Computed values

[G0W0@r2SCAN] MgZnO2 (I41/amd), gap: G0W0, wavelength: 589, thickness: 500: one-shot GW gap Eg to which the spectrum is adjusted = 4.45 eV [measured: MgZnO2 (alloy, P63mc): band gap = 4.5 eV (film)]
[G0W0@r2SCAN] LiLuMg18Se16S4 (P4/m): one-shot GW gap Eg to which the spectrum is adjusted = 3.61 eV, computed Eg (G0W0) = 3.61 eV
[G0W0@r2SCAN] 4H-ZnS (P6_3mc), gap: G0W0, wavelength: 589, thickness: 500: one-shot GW gap Eg to which the spectrum is adjusted = 3.71 eV [measured: band gap = 3.85 eV (4H)]